{"compound": "tetragonal CuLaSr₂", "space_group": "P4mm", "method": "HSE06", "minimum optical phonon frequency ω_min at the Γ point (imaginary modes negative) [cm⁻¹]": 47.56}
{"compound": "rhombohedral Rh₃MnNa₃S₈", "space_group": "R-3m", "method": "r2SCAN", "energy above the hull (EAH) [meV/atom]": 13, "cohesive energy [eV/atom]": 4.00, "volumetric mass density [g cm⁻³]": 4.08}
{"compound": "monoclinic Ni₂Sr₂Ge", "space_group": "C2/c", "method": "r2SCAN", "imaginary part of the interband dielectric function at 0.5 eV": 45, "imaginary part of the interband dielectric function at 0.75 eV": 32, "imaginary part of the interband dielectric function at 1 eV": 26, "imaginary part of the interband dielectric function at 1.25 eV": 20, "imaginary part of the interband dielectric function at 1.5 eV": 19, "imaginary part of the interband dielectric function at 2 eV": 14}
{"compound": "monoclinic Ni₇Fe₃", "space_group": "C2/m", "method": "r²SCAN with spin–orbit coupling", "magnetocrystalline anisotropy coefficient [MJ/m³]": 0.15, "magneto-crystalline anisotropy energy E_MCA [meV per magnetic atom]": 0.010, "anisotropy field [T]": 0.25, "κ (magnetic hardness)": 0.29, "upper limit of the energy product [kJ/m³]": 253, "spin magnetization [T]": 1.52, "lab value": "Fe0.3Ni0.7 (alloy, Fm-3m): saturation moment per atom 1.26 μB (magnetisation); Fe0.3Ni0.7 (alloy, fcc, Fm-3m): magnetic anisotropy constant 0.00068 MJ/m³ (287 K, K1; nominal composition)"}
{"compound": "monoclinic V₂MnMgO₆", "space_group": "Cm", "method": "r²SCAN+U", "hole effective mass at 2° from the c axis [m₀]": 2.0, "b-axis hole effective mass [m₀]": 46}
{"compound": "monoclinic Ga₂Zn₂Ba₃", "space_group": "C2/m", "method": "r2SCAN", "free-carrier plasma energy without interband screening [eV]": 2.21, "minimum unscreened plasma energy over polarizations [eV]": 1.81, "energy of the lowest-lying plasmon [eV]": 9.34, "plasmonic figure of merit −ε′/ε″ at 633 nm": 0.38, "solar absorptance of an opaque sample [%]": 46, "T_vis of a 10 nm film [%]": 42}
{"compound": "orthorhombic AlZn₂O₂N", "space_group": "Cmc2₁", "system": "carbon-for-oxygen substitution (C_O)", "method": "r²SCAN with HSE06 band edges", "remark": "further charges may be stable", "double acceptor level (−1/−2) above E_v [eV]": 3.20}
{"compound": "monoclinic Ni₂Mo₅", "space_group": "C2/m", "system": "at 3 GPa", "method": "HSE06", "theoretical bandgap energy [eV]": 0.0}
{"compound": "Sc5ZrCo6", "space_group": "Cmmm", "method": "r2SCAN", "DOS at E_F [per eV per atom]": 0.36}
{"compound": "tetragonal Pd₆ZrY", "space_group": "P4/mmm", "method": "r2SCAN", "incompressibility [GPa]": 159}
{"compound": "hexagonal bismuth telluride chloride", "space_group": "P6₃mc", "system": "conduction-band electrons", "method": "HSE06 with spin–orbit coupling", "Seebeck coefficient S at T = 600 K and doping concentration 1e+18 cm⁻³ [uV/K]": -427, "Seebeck coefficient S at T = 600 K and doping concentration 1e+19 cm⁻³ [uV/K]": -236, "Seebeck coefficient S at T = 600 K and doping concentration 1e+20 cm⁻³ [uV/K]": -94}
{"compound": "cubic In₄Cu₄La₃", "space_group": "I-43m", "method": "PET-OMat-S (machine-learned potential)", "remark": "without LO-TO splitting", "top zone-centre optical mode [cm⁻¹]": 251}